Computed values

According to PBE+D3, c-BN has a volume of 5.9 Å³/atom. When it is measured, the volume is 5.91 Å³/atom (diffraction).
At the r2SCAN+rVV10 level, C14H20Cl2N2Na2O7S2 (No. 5) shows a volume of 10.0 Å³/atom.